DFT results

According to PBEsol, a (10-10) thin film of Bi2InPd6 (about 13 Å thick (on the ordered crystal's own axes)) has a lattice constant a of 3.231 Å, a lattice constant b of 7.522 Å, a mean distance to the nearest neighbour of 2.697 Å and a height between the outermost atoms of 11.07 Å.
According to r2SCAN, HfRhTi (space group P4/mmm, tetragonal) has a permittivity at 633 nm (ε1) of 3.3 and a permittivity at 633 nm (ε2) of 29.
According to r2SCAN, Cl on Se's site next to interstitial H in zinc-blende ZnSe (space group F-43m) (remark: Cl_Se–H_i(+2) is lower with its parts further apart) has a metastable transition level above valence band (+2/+1) of 1.19 eV.
At the WC level, a substitutional Sn dopant in bcc gold (1 in 54) shows a density of states within about 0.4 eV of the Fermi level of 0.316 states/eV per atom.
According to r2SCAN, HfTiIr (space group Imma) has a quadrupole coupling size (Ti) of 18.1 MHz and a highest NQR line (Ti) of 3.87 MHz.
According to r2SCAN+D3(BJ)-ATM, Al3Ga2NPAs3 (space group Cm) has a hole mass (harmonic mean over directions) of 0.403 m_e and an energy of mixing from Ga5NPAs3 and Al5NPAs3 in the Cm structure of 45.29 meV/atom.
Experimentally, Nb2AlC (P63/mmc) has a superconducting temperature of 0.44 K (roughly). According to isotropic Eliashberg theory in r2SCAN, Nb2AlC MAX phase (space group P63/mmc) has a superconducting temperature by isotropic Eliashberg theory in r2SCAN of 0.1 K.
According to r2SCAN, B4Mo2Ti3W (space group Amm2, orthorhombic) has a density of 8.27 g/cm³, an energy above competing phases of 37 meV/atom, a cohesive energy of 6.48 eV/atom and a states at Fermi level of 0.34 per eV per atom.
According to r2SCAN with HSE06 band edges, Mg vacancy in forsterite (Mg2SiO4) (space group Pnma) (site 4a at 0 0 0) (remark: further charges may be stable) has a unpaired electrons (charge 0) of 2, a unpaired electrons (charge -1) of 1 and a unpaired electrons (charge -2) of 0.00.
According to r2SCAN+SOC, C4H12Cl3N4O2Rh (space group P-1) has a valence spin splitting of 0.00 meV, a valence spin splitting coefficient α of 0.00 eV Å, a conduction spin splitting of 0.00 meV and a conduction spin splitting coefficient α of 0.00 eV Å.
At the r2SCAN+rVV10 level, K2NaRuCl6 (space group C2/m) shows a hole mass (at 11° from the normal to the ab plane) of 2.6 m_e, a hole mass (along b) of 3.3 m_e and a hole mass (at 11° from a) of 5.6 m_e.
According to PBEsol, Ni8As2P (space group C2/m) has a formation energy of -0.34 eV/atom.